DFT results

At the DFT-r2SCAN level, PaH2Te in Pmmn, #59 shows a magnetization of 0.19 T and a spin polarisation P(E_F) of 100 %.
According to DFT-r2SCAN, Cu2OsSc3(0001) in P-3m1, #164 has a surface energy of 1.44 J/m2.
At the DFT-PBEsol level, C2H8CdI2N4O2 in P21/c (remark: doubtful: it includes the strain energy of another functional's geometry) shows a heat of formation of -0.61 eV per atom.
According to DFT-r2SCAN, Zr2Fe in I4/mcm has an absorption cross section per particle volume (C_abs/V) for a small sphere immersed in water, 400 to 700 nm of 15 μm²/μm³ and an absorption cross section per particle volume (C_abs/V) for a small sphere immersed in water, 700 to 1350 nm of 4.2 μm²/μm³.
According to r2SCAN + SOC, hole transport in ordered Mg0.4Cd0.2Zn0.4S in I-4m2, #119 has a (S²σ/τ)_max at room temperature of 12 ×10¹⁰ W/(m K² s), a (S²σ/τ)_max at T = 600 K of 31 ×10¹⁰ W/(m K² s) and a (S²σ/τ)_max at T = 900 K of 51 ×10¹⁰ W/(m K² s).
According to r2SCAN+rVV10, V2FeSe5 in Cmcm, #63 has a D(E_F) of 0.39 per eV per atom.
At the DFT-r2SCAN level, Hf4ZnSnC2 in P-6m2 shows a V_zz at the Zn nucleus of -12.6 ×10²¹ V/m², an electric field gradient asymmetry η at the zinc nucleus of 0.00, a Zn quadrupolar coupling magnitude of 37.1 MHz, a position of the highest-frequency peak in the zinc NQR spectrum of 11.1 MHz, a V_zz at the Sn nucleus of -29.7 ×10²¹ V/m² and an electric field gradient asymmetry η at the tin nucleus of 0.00.
At the B3LYP level, copper indium telluride in I-42d, #122 (structure from r2SCAN with the rVV10 vdW correction) shows a computed energy band gap of 1.22 eV. In the lab, CuInTe2 (I-42d) shows a band gap of 0.96 eV.